Simulation summary

crystal; space group; theory; mean atomic volume [Å3/atom]; expt.
Ni6SnGe; P4/mmm, no. 123; r²SCAN; 11.8; -
RhIrSb; Pnma; r²SCAN; 16.4; -
La3O3(AsO4); C2/m, no. 12; r²SCAN; 16.8; -
B2 CoFe; -; WC; 11.1; volume = 11.66 Å³/atom (diffraction)